| compound | space group | case | theory | result | experimental value |
|---|---|---|---|---|---|
| RbNaPtC2 | P21/m | - | r2SCAN+rVV10 | crystallographic density Dx 5.05 g/cm3; energy above the lowest-energy combination of other phases 50 meV/atom; E_coh per atom 4.79 eV per atom | - |
| fcc Cu | - | -0.75% biaxial strain in the (001) plane | ADP (force field) | V/N 11.8 A^3/atom | unstrained Cu (Fm-3m): volume 11.49 Å³/atom (180 K, diffraction) |
| CoCr2Se4 | Fd-3m | - | r2SCAN | V/N 20.4 A^3/atom | - |
| LiYSiSe4 | Pnma | - | r2SCAN+rVV10 | net spin moment 0.00 Bohr magnetons per atom | - |
| Rb2BeCo2S4 | P4_2/nnm | - | r2SCAN | maximal altermagnetic spin-splitting energy 0.25 eV; mean altermagnetic band splitting 0.081 eV; energy of the lowest non-altermagnetic order relative to the lowest altermagnetic order 0.4 meV per magnetic atom | - |
| AlBAs2 | R3m | - | PBEsol | stiffness matrix element C13 44.17 GPa; stiffness matrix element C33 227.8 GPa; stiffness matrix element C44 51.42 GPa; Poisson's ratio (Hill) 0.229; empirically estimated Vickers hardness 9.041 GPa; longitudinal wave velocity of the polycrystalline aggregate 6.303 km s⁻¹ | - |
| Bi2Hf5S13 | C2/m | - | HSE06 | calculated minimum direct band gap 1.97 eV | - |
| La2GeI2 | R-3m | - | r2SCAN+rVV10 | heat of formation -1.49 eV per atom | - |